Within r²SCAN+rVV10, CaAlC2 [No. 12] is found to have an average volume per atom of 13.7 Å³ per atom.
Within r2SCAN, dhcp Y [P63/mmc] is found to have an average volume per atom of 33.6 Å³ per atom.
WPt2 [No. 71] (+2% biaxial strain parallel to (001)) was studied in r²SCAN+D3(BJ)-ATM, where its average volume per atom equals 15.5 Å³ per atom.
Within HSE06, Cu3P [No. 221] is found to have an average volume per atom of 21.4 Å³ per atom. Measurements on Cu3P (P63cm) find a volume of 12.61 Å³/atom (diffraction).
Within r2SCAN, Hf2P [No. 58] is found to have an average volume per atom of 18.3 Å³ per atom.
Bi2NiO4 [P4/ncc] was studied in r2SCAN, where its average volume per atom equals 14.6 Å³ per atom.
Within MACE-MPA-0 (machine-learned potential), Y2Sc3Ga2N7 [I4mm] is found to have an average volume per atom of 12.2 Å³ per atom.
GaPSe2S2 [No. 16] was studied in r²SCAN+rVV10, where its average volume per atom equals 26.8 Å³ per atom.
Within r2SCAN, eta-Ti4Ni2O is found to have an average volume per atom of 12.8 Å³ per atom. Measurements on it find a volume of 12.98 Å³/atom (diffraction).
Mg3Zn2S3Se2 [No. 160] (at 2 GPa) was studied in r2SCAN, where its average volume per atom equals 22.1 Å³ per atom.
GeNb2Te2Se2 [P21/c] was studied in r²SCAN+rVV10, where its average volume per atom equals 25.2 Å³ per atom.
Na2GeTeO6 [No. 163] was studied in HSE06+D3, where its average volume per atom equals 11.6 Å³ per atom. Experimentally, it has a volume of 11.96 Å³/atom (diffraction).
MgRuO4F [C2/m] was studied in HSE06, where its average volume per atom equals 15.6 Å³ per atom.
Ni3AgSi6 [No. 166] was studied in r2SCAN, where its average volume per atom equals 13.8 Å³ per atom.
Within r2SCAN, ScMnGe [No. 189] is found to have an average volume per atom of 17.3 Å³ per atom.
tetragonal Mg2TiO4 was studied in r²SCANh, where its average volume per atom equals 10.6 Å³ per atom.
Within PBEsol, TlInCd2F4Cl2 [No. 107] (at 1 GPa) is found to have an average volume per atom of 20.3 Å³ per atom.
Within r²SCAN+rVV10, SeS2 [P1] is found to have an average volume per atom of 28.2 Å³ per atom.
Li2EuYF8 [I-4] was studied in r2SCAN, where its average volume per atom equals 12.2 Å³ per atom.
Sr2BiZrO6 [No. 14] was studied in r2SCAN, where its average volume per atom equals 14.7 Å³ per atom.
FrTl4Cl5 [No. 71] was studied in r²SCAN+rVV10, where its average volume per atom equals 34.4 Å³ per atom.
Within r2SCAN, La2TiNbN5 [No. 36] is found to have an average volume per atom of 13.9 Å³ per atom.
Within r2SCAN, Na3Np3PuS8 [R-3m] is found to have an average volume per atom of 25.3 Å³ per atom.
Within r2SCAN, chalcopyrite MgSiN2 [I-42d] is found to have an average volume per atom of 10.5 Å³ per atom.
Within r2SCAN, Hf8C2O [C2/m] is found to have an average volume per atom of 17.3 Å³ per atom.
Within PBEsol, SrCoInO6 [No. 163] is found to have an average volume per atom of 13.8 Å³ per atom.
Within r2SCAN, cotunnite-type SrH2 [No. 62] is found to have an average volume per atom of 14.8 Å³ per atom. In the lab, it shows a volume of 14.93 Å³/atom (293 K, diffraction).
TiNb3O6 [No. 148] was studied in r2SCAN, where its average volume per atom equals 13.1 Å³ per atom.
α-SnO [P4/nmm] was studied in r2SCAN, where its average volume per atom equals 17.9 Å³ per atom. As measured, SnO (P4/nmm) has a volume of 17.46 Å³/atom (diffraction).
Ni2AsI [No. 160] (at 1 GPa) was studied in rev-vdW-DF2, where its average volume per atom equals 19.6 Å³ per atom.
Zn2Bi2O7 [No. 12] was studied in PET-OMAD-S (machine-learned potential), where its average volume per atom equals 14.6 Å³ per atom.
Within LDA, NaAg3SiSe4 [No. 215] is found to have an average volume per atom of 27.8 Å³ per atom.